First-principles data

r2SCAN meta-GGA predicts that KTaMo2O9 (Cm, no. 8) (remark: without LO-TO splitting) has a highest phonon wavenumber at q = 0 (without LO–TO splitting) of 963 cm-1.
PET-OMAD-S (machine-learned potential) predicts that Cu3Au-type TiZn3 (remark: without LO-TO splitting) has a highest phonon wavenumber at q = 0 (without LO–TO splitting) of 252 cm-1.
r²SCAN+rVV10 predicts that Pb5Te3I4 (P-1, no. 2) (remark: without LO-TO splitting) has a highest phonon wavenumber at q = 0 (without LO–TO splitting) of 121 cm-1.
GGA-PBEsol gives hexagonal close-packed Re (remark: without LO-TO splitting) a highest phonon wavenumber at q = 0 (without LO–TO splitting) of 117 cm-1.
PET-OMAD-S (machine-learned potential) predicts that LaPd (Cmcm, no. 63) (remark: doubtful: it relaxed to a cell whose proportions differ from the given one's by over 8%; without LO-TO splitting) has a highest phonon wavenumber at q = 0 (without LO–TO splitting) of 121 cm-1.
In the lab, unstrained SiO2 (P42/mnm) shows a highest zone-centre phonon of 966.2 cm⁻¹ (Raman). GGA-PBEsol predicts that stishovite (SiO2) (P42/mnm) (-2.4% uniaxial strain along [110]) (remark: without LO-TO splitting) has a highest phonon wavenumber at q = 0 (without LO–TO splitting) of 959 cm-1.
r2SCAN meta-GGA predicts that CdHgSSe (R3m, no. 160) (-1.5% [0001] uniaxial strain) (remark: without LO-TO splitting) has a highest phonon wavenumber at q = 0 (without LO–TO splitting) of 260 cm-1.
MACE-MPA-0 (machine-learned potential) gives SnGe4C (P21, no. 4) (remark: without LO-TO splitting) a highest phonon wavenumber at q = 0 (without LO–TO splitting) of 472 cm-1.
PET-OMAD-S (machine-learned potential) gives ZrTaGe2 (R-3m, no. 166) (remark: without LO-TO splitting) a highest phonon wavenumber at q = 0 (without LO–TO splitting) of 252 cm-1.
r2SCAN meta-GGA predicts that La3InO6 (Cmc21, no. 36) (remark: without LO-TO splitting) has a highest phonon wavenumber at q = 0 (without LO–TO splitting) of 583 cm-1.
r2SCAN meta-GGA gives AgGaGeSe4 (I-4, no. 82) (remark: without LO-TO splitting) a highest phonon wavenumber at q = 0 (without LO–TO splitting) of 300 cm-1.
Experiment gives unstrained SiC (3-layer polytype, F-43m) a highest zone-centre phonon of 795 cm⁻¹ (Raman). GGA-PBEsol predicts that 2H-SiC ((10-10) in-plane biaxial strain of -2.25%) (remark: without LO-TO splitting) has a highest phonon wavenumber at q = 0 (without LO–TO splitting) of 873 cm-1.